Calculated properties

CaIn4Ir in No. 51 by r2SCAN => shear modulus 40.0 GPa, E 101 GPa, Poisson's ratio ν 0.27, mass density 8.26 g/cm^3, incompressibility K 72.5 GPa, universal elastic anisotropy index 0.18
Sr2YNbO6 (strontium yttrium niobate) in No. 14 by r2SCAN => εs 30.7; vs experimental value: static permittivity = 32 (ceramic, microwave frequency)
beta-tellurium dioxide by GW (G0W0 from r2SCAN) => theoretical minimum direct band gap 3.75 eV, quasiparticle weight at the valence band maximum 0.78, Z(CBM) 0.82, bandgap calculated with spin–orbit coupling (SOC) 3.67 eV, theoretical minimum vertical band gap in the presence of SOC 3.67 eV; vs experimental value: optical gap = 3.7 eV (optical absorption)
AuPSSe in No. 1 by HSE12 => electron band mass 0.30 mₑ
GeSi5Sn6 in No. 156 by r2SCAN => mean atomic volume 27.4 Å³ per atom
MgNi4Zr in No. 216 by r2SCAN => 450 nm reflectance 53 %, 550 nm reflectance 53 %, 633 nm reflectance 60 %, 650 nm reflectance 62 %
Cu2GaPt5 in No. 55 by r2SCAN => bandgap calculated with spin–orbit coupling (SOC) 0.00 eV
NbTa2 in No. 164 by r2SCAN => elastic tensor component C11 269 GPa, elastic tensor component C12 158 GPa, elastic tensor component C13 153 GPa, elastic tensor component C33 275 GPa, elastic tensor component C44 58.4 GPa, elastic tensor component C14 1.4 GPa